{"compound": "Ga3Te4", "space_group": "I41/amd", "system": "Al substituting for Ga (6-fold site), 1 in 12", "method": "GGA-PBE", "DOS near EF (about ±0.4 eV) [states/eV per atom]": 0.315}
{"compound": "Ta₂Ti₂Si₃Ge", "space_group": "Pm", "method": "optB88-vdW", "DOS near EF (about ±0.4 eV) [states/eV per atom]": 0.615}
{"compound": "HfTi3", "space_group": "Pm-3m", "method": "GGA-PBEsol", "DOS near EF (about ±0.4 eV) [states/eV per atom]": 1.588, "highest Gamma-point phonon wavenumber of the calculated cell [cm⁻¹]": 207.7, "alloy formation energy referenced to the Fm3̄m phases of hafnium and titanium [meV/atom]": 21.67}
{"compound": "Ni₂CeGe₂", "space_group": "I4/mmm", "method": "LDA", "DOS near EF (about ±0.4 eV) [states/eV per atom]": 1.917}
{"compound": "Ta2WMoS8", "space_group": "Pmm2", "method": "LDA", "DOS near EF (about ±0.4 eV) [states/eV per atom]": 0.333}
{"compound": "Sn₂V", "space_group": "Fddd", "system": "uniaxially strained by +1.6% along [010]", "method": "GGA-PBE", "DOS near EF (about ±0.4 eV) [states/eV per atom]": 0.694}
{"compound": "tetragonal SrSi₂", "method": "r²SCAN", "DOS near EF (about ±0.4 eV) [states/eV per atom]": 0.281}
{"compound": "Zn₄ThLa", "space_group": "Pmmm", "system": "1/1 superlattice", "method": "r2SCAN+SOC", "DOS near EF (about ±0.4 eV) [states/eV per atom]": 0.848}
{"compound": "D022 Al₃Ti", "method": "r2SCAN+rVV10", "DOS near EF (about ±0.4 eV) [states/eV per atom]": 0.410}
{"compound": "Nb2Si3C5", "space_group": "Imm2", "system": "B substituting for C (site 3 of 3), 20% B", "method": "AM05", "DOS near EF (about ±0.4 eV) [states/eV per atom]": 0.352}
{"compound": "TaGe₂", "space_group": "P3₂12", "method": "GGA-PBEsol", "DOS near EF (about ±0.4 eV) [states/eV per atom]": 0.325}
{"compound": "Nb₂ZrHfO₈", "space_group": "P4̄m2", "system": "under biaxial strain of +1.5% in the (001) plane", "method": "r²SCAN", "remark": "doubtful", "DOS near EF (about ±0.4 eV) [states/eV per atom]": 0.498}
{"compound": "Ag", "space_group": "Fm-3m", "method": "r²SCAN", "DOS near EF (about ±0.4 eV) [states/eV per atom]": 0.279}
{"compound": "Sn₂Ge₅Si", "space_group": "R3m", "system": "Ge_Sn (q = 0) center (next to 1 Ge and 3 Sn), supercell size: 32 atoms", "method": "GGA-PBEsol", "DOS near EF (about ±0.4 eV) [states/eV per atom]": 0.127}
{"compound": "Cu₃InO₂", "space_group": "R3̄m", "system": "Pb_Cu center, 8.33% Pb-doped", "method": "GGA-PBE", "DOS near EF (about ±0.4 eV) [states/eV per atom]": 0.186}
{"compound": "Co₃LuB₂", "space_group": "P6/mmm", "method": "GGA-PBEsol", "DOS near EF (about ±0.4 eV) [states/eV per atom]": 0.644, "polycrystalline shear modulus in the Voigt-Reuss-Hill approximation [GPa]": 137.8, "polycrystalline Young's modulus (Hill) [GPa]": 345.9, "second-order elastic constant C11 [GPa]": 423.7, "second-order elastic constant C12 [GPa]": 108.8, "second-order elastic constant C13 [GPa]": 175.5}
{"compound": "B2 RuTi", "space_group": "Pm3̄m", "method": "GGA-PBE", "DOS near EF (about ±0.4 eV) [states/eV per atom]": 0.300}
{"compound": "PtRuNi2Si4", "space_group": "Pm", "method": "GGA-PBE", "DOS near EF (about ±0.4 eV) [states/eV per atom]": 0.322}
{"compound": "Ta6CN2", "space_group": "P312", "system": "neutral N vacancy (site 1 of 2), 27-atom cell", "method": "r²SCAN", "DOS near EF (about ±0.4 eV) [states/eV per atom]": 0.426}
{"compound": "CdMn5S6", "space_group": "C2/m", "method": "LDA", "remark": "not the ground state", "DOS near EF (about ±0.4 eV) [states/eV per atom]": 0.721, "spin polarisation of the electronic states near the Fermi level [%]": 2.43, "max. atomic spin moment ms [μ_B]": 3.881}
{"compound": "LuTiN2", "space_group": "P4/mmm", "method": "GGA-PBEsol", "DOS near EF (about ±0.4 eV) [states/eV per atom]": 0.305, "polycrystalline shear modulus in the Voigt-Reuss-Hill approximation [GPa]": 175.1, "polycrystalline Young's modulus (Hill) [GPa]": 418.6, "highest Gamma-point phonon wavenumber of the calculated cell [cm⁻¹]": 615.5, "ΔH_mix relative to LuN (Fm3̄m) and TiN (Fm3̄m) [meV/atom]": 159.8, "Poisson's ratio (Voigt–Reuss–Hill average)": 0.196}
{"compound": "Pb₂SnLa", "space_group": "P4/mmm", "method": "r²SCAN", "DOS near EF (about ±0.4 eV) [states/eV per atom]": 0.562, "ΔH_mix relative to LaPb₃ (Pm3̄m) and LaSn₃ (Pm3̄m) [meV/atom]": 5.323}
{"compound": "LaCa", "space_group": "Pm3̄m", "method": "r²SCAN", "DOS near EF (about ±0.4 eV) [states/eV per atom]": 1.350, "polycrystalline shear modulus in the Voigt-Reuss-Hill approximation [GPa]": 15.33, "polycrystalline Young's modulus (Hill) [GPa]": 37.77, "second-order elastic constant C11 [GPa]": 33.56, "second-order elastic constant C12 [GPa]": 18.41, "second-order elastic constant C44 [GPa]": 24.50}
{"compound": "RuSrO₃", "space_group": "Imma", "measured": "RuSrO3 (Pnma): ordered moment 1.4 μB (for Ru, neutron powder diffraction)", "method": "r2SCAN+D3(BJ)-ATM", "DOS near EF (about ±0.4 eV) [states/eV per atom]": 0.287, "spin polarisation of the electronic states near the Fermi level [%]": -87.08, "max. atomic spin moment ms [μ_B]": 1.125}